An Al_Ti center in TiSnO4 (Cm) (2a position with (x, y, z) = (0, 0, 0)) was studied in HSE06, where its E(1+/1-) - E_VBM equals 0.76 eV and its E_CBM - E(1+/1-) equals 2.91 eV. type-I clathrate Ba4Au3Ge20 was studied in r²SCAN, where its atomic volume equals 23.6 Å³/atom. In experiments on it, the volume is 23.32 Å³/atom (diffraction). Within r²SCAN, Y15ScAu16 (331) (Fm-3m) is found to have a surface energy σ of 1.16 J m-2. NiMnSe4 (P2/m) was studied in r2SCAN+rVV10, where its plasma frequency equals 2.30 eV, its rms band velocity at the Fermi level equals 3.57 ×10⁵ m/s, its product of resistivity and mean free path equals 34.2 ×10⁻¹⁶ Ω m², its minimum plasma energy ħω_p equals 2.10 eV, its ωp,max equals 2.40 eV and its resistivity scaling figure of merit ρλ for the best axis equals 30.6 ×10⁻¹⁶ Ω m². Within r2SCAN+rVV10, the CaF2(111)/AlP(111)B interface, fit 3 is found to have a separation work of 0.875 J m-2, a shortest nearest-neighbor distance across the interface of 1.73 angstrom and an interface dipole of -0.587 eV. SrPdGa (P6_3/mmc) was studied in r²SCAN, where its imaginary dielectric function ε2 (interband only) at 0.5 eV equals 68, its imaginary dielectric function ε2 (interband only) at 0.75 eV equals 20, its imaginary dielectric function ε2 (interband only) at 1 eV equals 8.5, its imaginary dielectric function ε2 (interband only) at 1.25 eV equals 16, its imaginary dielectric function ε2 (interband only) at 1.5 eV equals 16 and its imaginary dielectric function ε2 (interband only) at 2 eV equals 5.1. Within r2SCAN+rVV10, RbHg2BSe4 (I222) is found to have a VBM-referenced center of mass of the occupied Se 4p partial DOS of -2.17 eV. Within r²SCAN, Ag2ZnO4 (I4_1/a) is found to have a principal EFG component Vzz at the O site of -12.3 ×10²¹ V/m², an asymmetry parameter η of the O EFG tensor of 0.39, a magnitude of CQ(O) of 7.64 MHz and a frequency of the uppermost O NQR line of 2.23 MHz. NiSi/SiGe(001) was studied in r2SCAN with HSE06 band edges, where its n-type Schottky barrier height equals 0.705 eV and its p-type Schottky barrier height equals 0.330 eV. V2MoSn (Ama2) (biaxially strained by +1.5% in the (010) plane) was studied in r²SCAN, where its calculated band-gap energy equals 0.00 eV. MnCu2Au2 (C2/m) was studied in r2SCAN + spin-orbit coupling, where its orbital moment of Au with magnetisation in the [0.34 0 1] direction equals 0.022 μB and its Au orbital moment for magnetization along the b axis equals 0.019 μB. Within GGA-PBEsol, a neutral V_Mn center in SrCuMnSe3 (Cmcm) (simulation box of 36 atoms) is found to have a density of states within about 0.4 eV of the Fermi energy of 0.382 states/eV per atom, a spin polarisation near the Fermi level of 54.10 %, a total spin moment ms of the cell of 17.25 μB and a largest local spin magnetic moment μ_spin of 3.735 μB. Within GGA-PBEsol, ZrAuLi (I4mm) (at the lattice parameters of ZrAuCu) is found to have a calculated band-gap energy of 0.00 eV. AgMo6Se6 (C2/m) was studied in r2SCAN+rVV10, where its ⟨V_Bader⟩(Ag) equals 19.7 Å^3, its ⟨V_Bader⟩(Mo) equals 14.5 Å^3 and its ⟨V_Bader⟩(Se) equals 28.8 Å^3. A Cl_P center in wurtzite GaP (1 of 18 replaced) was studied in HSE06 (remark: doubtful: it includes the strain energy of another functional's geometry), where its substitution energy E_sub equals 2.63 eV. KMnPO3F3 (P21/c) was studied in r2SCAN+U, where its K a-axis RMS displacement at 298 K equals 0.138 angstrom, its root-mean-square displacement of potassium atoms along b at 298 K equals 0.128 angstrom, its rms displacement of K along c at 298 K equals 0.121 angstrom, its Mn a-axis RMS displacement at 298 K equals 0.087 angstrom, its root-mean-square displacement of manganese atoms along b at 298 K equals 0.097 angstrom and its rms displacement of Mn along c at 298 K equals 0.077 angstrom. Co2MnSn (100) (Fm-3m) (outermost layer MnSn, subsurface 2 Co) was studied in r²SCAN, where its E_vac − EF equals 4.01 eV. Within r²SCAN, La2Pt4In3Ge (P-4m2) is found to have a Pt–Ge nearest-neighbor distance of 2.62 angstrom, a Pt–In nearest-neighbor distance of 2.62 angstrom and a La–Pt nearest-neighbor distance of 3.43 angstrom. CdF2·H2O (Cmc2_1) was studied in r2SCAN+rVV10, where its effective hole mass along the crystallographic c axis equals 2.3 mₑ, its hole eff. mass (a direction) equals 7.0 mₑ and its hole eff. mass (b direction) equals 10 mₑ. A Se_i center in Cd2ZnSe3 (Imm2) was studied in r2SCAN+rVV10 with HSE06 band edges, where its E(2+/1+) - E_VBM equals 0.07 eV, its E_CBM - E(2+/1+) equals 1.64 eV, its E(1+/0) - E_VBM equals 0.25 eV and its E_CBM - E(1+/0) equals 1.46 eV. BaRh2In2 (Fddd) was studied in r²SCAN, where its atomic volume equals 24.8 Å³/atom. Cr2ZrSbO8 (Cmmm) was studied in r2SCAN+U (remark: has imaginary modes; may be too low, without LO-TO splitting), where its high-frequency edge of the phonon DOS equals 792 cm⁻¹. alpha-Bi2Te3 was studied in RPBE (remark: it relaxed far from the starting structure), where its static dielectric constant equals 55.9. As measured, it has a static permittivity of 75 (single crystal, along c, 15 K, far-infrared reflectivity). Within optB86b-vdW, 2H β-GaSe is found to have an energy barrier for interlayer sliding of 1.34 meV Å⁻² and an interlayer slip barrier (harder-to-shear interface if there are two) of 1.34 meV Å⁻².